According to DFT (r2SCAN), Cs4TlF5 (I4) has a calculated band gap E_g of 5.2 eV.
At the evGW0@r2SCAN level, chalcopyrite MgSiP2 (I-42d) shows a calculated band gap E_g of 2.2 eV. In experiments on it, the band gap is 2.34 eV (chalcopyrite, UV-vis-NIR transmittance).
According to r2SCAN+U, Ca4V3O7 (R-3) has a calculated band gap E_g of 2.5 eV.
At the DFT (r2SCAN) level, maricite-type VMgAgO4 shows a calculated band gap E_g of 2.6 eV.